CGaRuY2 [P4/mmm, tetragonal] was studied in r2SCAN, where its energy above the convex hull equals 59 meV/atom, its energy of cohesion equals 5.53 eV/atom, its Fermi-level density of states equals 0.54 per eV per atom, its unrenormalised electronic heat capacity coefficient equals 6.35 mJ/(mol K²) and its ρ_calc equals 6.32 g/cm³.

Ir2Ni [C2/m, monoclinic] was studied in PBEsol+DMFT, where its γ_el equals 15.366 mJ/(mol K²).

Within r2SCAN, In11Sc9Zr4 [Cmmm, orthorhombic] is found to have an energy above the convex hull of 68 meV/atom, an energy of cohesion of 4.00 eV/atom, a Fermi-level density of states of 0.48 per eV per atom, an unrenormalised electronic heat capacity coefficient of 27.4 mJ/(mol K²) and a ρ_calc of 6.27 g/cm³.

Within r²SCAN+rVV10, germanium-silicon-tellurium glass (26 at.% Ge, 7 at.% Si and 67 at.% Te) (remark: a learned potential made the glass) is found to have a vibrational entropy S_vib at 300 K of 5.50 k_B per atom and a zero-point energy (ZPE) of 22.7 meV/atom.

Within PBEsol+DMFT, the (100) surface of SiTbTi [P4/nmm, tetragonal] (4.0 Å thick film) is found to have a γ_el of 23.718 mJ/(mol K²).

Within r2SCAN, LaRhZn [Pnma, orthorhombic] is found to have an energy above the convex hull of 7 meV/atom, an energy of cohesion of 4.31 eV/atom, a Fermi-level density of states of 0.49 per eV per atom, an unrenormalised electronic heat capacity coefficient of 3.45 mJ/(mol K²) and a ρ_calc of 8.29 g/cm³.

Np2RbS4 [P2/m, monoclinic] was studied in r²SCAN+rVV10, where its energy above the convex hull equals 37 meV/atom, its energy of cohesion equals 5.17 eV/atom, its Fermi-level density of states equals 0.20 per eV per atom, its unrenormalised electronic heat capacity coefficient equals 3.22 mJ/(mol K²), its ρ_calc equals 5.13 g/cm³ and its SOC-corrected formation energy equals -1.860 eV/atom.

Within r2SCAN, CaGaIrO6 [P-31c, trigonal] is found to have an entropy of lattice vibrations at 50 K of 14.4 J/(mol K), an entropy of lattice vibrations at 100 K of 47.7 J/(mol K), an entropy of lattice vibrations at 200 K of 119.7 J/(mol K), an entropy of lattice vibrations at 298 K of 180.9 J/(mol K), an entropy of lattice vibrations at 600 K of 315.9 J/(mol K) and an entropy of lattice vibrations at 1000 K of 425.7 J/(mol K).

Within PBEsol+DMFT, the (001) surface of CuNi [I4_1/amd, tetragonal] (5.2 Å thick film) is found to have a γ_el of 39.78 mJ/(mol K²).

Ni2P [Fm-3m] was studied in PBEsol+DMFT, where its γ_el equals 6.525 mJ/(mol K²).

Within r2SCAN, Ga2MnPd8 [C2/m, monoclinic] is found to have an energy above the convex hull of 34 meV/atom, an energy of cohesion of 4.25 eV/atom, a Fermi-level density of states of 0.39 per eV per atom, an unrenormalised electronic heat capacity coefficient of 10.1 mJ/(mol K²) and a ρ_calc of 10.67 g/cm³.

Within r²SCAN+rVV10, PtTe2 [Pnma] is found to have an energy above the convex hull of 90 meV/atom, an energy of cohesion of 4.05 eV/atom, a Fermi-level density of states of 0.40 per eV per atom, an unrenormalised electronic heat capacity coefficient of 2.79 mJ/(mol K²), a ρ_calc of 9.58 g/cm³ and a SOC-corrected formation energy of -0.316 eV/atom. In experiments on PtTe2 (P-3m1), the formation enthalpy is -81 kJ/mol (powder, 298.15 K, calorimetry). In experiments on PtTe2 (moncheite, P-3m1), the density is 10.16 g/cm³.

Ba2SrTi2O7 [Fmm2] was studied in r²SCAN, harmonic, at constant volume, where its isochoric heat capacity at 298 K from r2SCAN harmonic lattice dynamics equals 246 J/(mol K).

Within r²SCAN+rVV10, amorphous Sb23Ge7Se46Te24 (remark: a learned potential made the glass) is found to have a vibrational entropy S_vib at 300 K of 5.51 k_B per atom and a zero-point energy (ZPE) of 21.6 meV/atom.

Within r2SCAN, Ag2Mg5 [Ibam, orthorhombic] is found to have an energy above the convex hull of 30 meV/atom, an energy of cohesion of 2.16 eV/atom, a Fermi-level density of states of 0.35 per eV per atom, an unrenormalised electronic heat capacity coefficient of 5.81 mJ/(mol K²) and a ρ_calc of 3.95 g/cm³.

Within r2SCAN, Mg2PdZn2 [C2/c, monoclinic] is found to have an energy above the convex hull of 89 meV/atom, an energy of cohesion of 2.44 eV/atom, a Fermi-level density of states of 0.31 per eV per atom, an unrenormalised electronic heat capacity coefficient of 3.70 mJ/(mol K²) and a ρ_calc of 5.74 g/cm³.

Co2PdY3 [P4/mmm, tetragonal] was studied in r2SCAN, where its energy above the convex hull equals 7 meV/atom, its energy of cohesion equals 4.70 eV/atom, its Fermi-level density of states equals 0.39 per eV per atom, its unrenormalised electronic heat capacity coefficient equals 5.58 mJ/(mol K²) and its ρ_calc equals 6.75 g/cm³.

BaGaPdZn2 [Imm2, orthorhombic] was studied in r2SCAN, where its energy above the convex hull equals 70 meV/atom, its energy of cohesion equals 2.83 eV/atom, its Fermi-level density of states equals 0.42 per eV per atom, its unrenormalised electronic heat capacity coefficient equals 4.95 mJ/(mol K²) and its ρ_calc equals 6.79 g/cm³.

Ag2BaMgZn2 [P-3m1, trigonal] was studied in r2SCAN, where its energy above the convex hull equals 34 meV/atom, its energy of cohesion equals 2.29 eV/atom, its Fermi-level density of states equals 0.50 per eV per atom, its unrenormalised electronic heat capacity coefficient equals 7.08 mJ/(mol K²) and its ρ_calc equals 6.05 g/cm³.

Within r2SCAN, Cr4As3 [Cm] is found to have an energy above the convex hull of 40 meV/atom, an energy of cohesion of 3.53 eV/atom, a Fermi-level density of states of 0.36 per eV per atom, an unrenormalised electronic heat capacity coefficient of 6.02 mJ/(mol K²) and a ρ_calc of 6.31 g/cm³.

AlN2Y [Pna2_1, orthorhombic] was studied in r²SCAN, harmonic, at constant volume, where its isochoric heat capacity at 298 K from r2SCAN harmonic lattice dynamics equals 71.2 J/(mol K).

Fe6Sc12Sn [Im-3, cubic] was studied in r2SCAN, where its energy above the convex hull equals 95 meV/atom, its energy of cohesion equals 4.28 eV/atom, its Fermi-level density of states equals 0.85 per eV per atom, its unrenormalised electronic heat capacity coefficient equals 38.2 mJ/(mol K²), its ρ_calc equals 4.38 g/cm³ and its SOC-corrected formation energy equals -0.091 eV/atom.

LiAsF6·3H2O [P63mc] was studied in r²SCAN+rVV10, where its entropy of lattice vibrations at 50 K equals 36 J/(mol K), its entropy of lattice vibrations at 100 K equals 94 J/(mol K), its entropy of lattice vibrations at 200 K equals 209 J/(mol K), its entropy of lattice vibrations at 298 K equals 306 J/(mol K), its entropy of lattice vibrations at 600 K equals 520 J/(mol K) and its entropy of lattice vibrations at 1000 K equals 699 J/(mol K).

CoMgP [P4/nmm, tetragonal] was studied in r2SCAN, where its energy above the convex hull equals 59 meV/atom, its energy of cohesion equals 3.84 eV/atom, its Fermi-level density of states equals 0.42 per eV per atom, its unrenormalised electronic heat capacity coefficient equals 2.94 mJ/(mol K²) and its ρ_calc equals 4.59 g/cm³.

Within r2SCAN, CuS7SnY3 [P6_3, hexagonal] is found to have an entropy of lattice vibrations at 50 K of 41 J/(mol K), an entropy of lattice vibrations at 100 K of 122 J/(mol K), an entropy of lattice vibrations at 200 K of 269 J/(mol K), an entropy of lattice vibrations at 298 K of 373 J/(mol K), an entropy of lattice vibrations at 600 K of 572 J/(mol K) and an entropy of lattice vibrations at 1000 K of 722 J/(mol K).

Within r2SCAN, CuS2Sc [C2/m, monoclinic] is found to have an entropy of lattice vibrations at 50 K of 9.2 J/(mol K), an entropy of lattice vibrations at 100 K of 33.6 J/(mol K), an entropy of lattice vibrations at 200 K of 80.4 J/(mol K), an entropy of lattice vibrations at 298 K of 114.8 J/(mol K), an entropy of lattice vibrations at 600 K of 181.2 J/(mol K) and an entropy of lattice vibrations at 1000 K of 231.2 J/(mol K).

Within r2SCAN, Gd2OSe2 [Pnma, orthorhombic] is found to have an entropy of lattice vibrations at 50 K of 21.5 J/(mol K), an entropy of lattice vibrations at 100 K of 64.0 J/(mol K), an entropy of lattice vibrations at 200 K of 129.0 J/(mol K), an entropy of lattice vibrations at 298 K of 173.0 J/(mol K), an entropy of lattice vibrations at 600 K of 256.5 J/(mol K) and an entropy of lattice vibrations at 1000 K of 319.5 J/(mol K).

Within r2SCAN, MoPd2Ti3 [Cmmm, orthorhombic] is found to have an energy above the convex hull of 9 meV/atom, an energy of cohesion of 5.11 eV/atom, a Fermi-level density of states of 0.89 per eV per atom, an unrenormalised electronic heat capacity coefficient of 12.54 mJ/(mol K²) and a ρ_calc of 8.06 g/cm³.

Within r2SCAN, BPt3 [P222_1, orthorhombic] is found to have an energy above the convex hull of 0.0 meV/atom, an energy of cohesion of 6.05 eV/atom, a Fermi-level density of states of 0.46 per eV per atom, an unrenormalised electronic heat capacity coefficient of 4.36 mJ/(mol K²), a ρ_calc of 17.95 g/cm³ and a SOC-corrected formation energy of -0.204 eV/atom.

Within a learned potential, harmonic, on a structure that the potential relaxed and DFT didn't, Ba2Pd [Pnma, orthorhombic] is found to have an upper-to-lower edge frequency ratio of the lowest phonon band gap (machine-learning potential, 1 if no gap) of 1, a zero-point energy from a machine-learned potential of 11.8 meV/atom and a vibrational entropy at 298 K from a machine-learning potential of 170.1 J/(mol K).

Within r2SCAN, Ba4HfO6 [R-3c, rhombohedral] is found to have an entropy of lattice vibrations at 50 K of 41 J/(mol K), an entropy of lattice vibrations at 100 K of 114 J/(mol K), an entropy of lattice vibrations at 200 K of 238 J/(mol K), an entropy of lattice vibrations at 298 K of 329 J/(mol K), an entropy of lattice vibrations at 600 K of 508 J/(mol K) and an entropy of lattice vibrations at 1000 K of 645 J/(mol K).

Within PBEsol+DMFT, B2 CoGa [Pm-3m, cubic] (uniaxial strain ∥ [001]: +2.4%) is found to have a γ_el of 4.830 mJ/(mol K²).